Simulation summary

Experimentally, La3Te4 (I-43d) has a Debye temperature of 205 K (calorimetric, low-temperature heat capacity).
Task: estimate the AM05 result for Th3P4-type La3Te4.
Answer: longitudinal speed of sound 3.63 km/s, transverse speed of sound 1.98 km/s and Debye temperature 209 K

Q: What does r²SCAN+rVV10 give for amorphous silicon boron yttrium oxide (B/(Si+B+Y) = 0.36, Y/(Si+B+Y) = 0.13) (remark: a learned potential made the glass)?
A: The longitudinal speed of sound is 4.81 km/s and the transverse speed of sound is 2.85 km/s.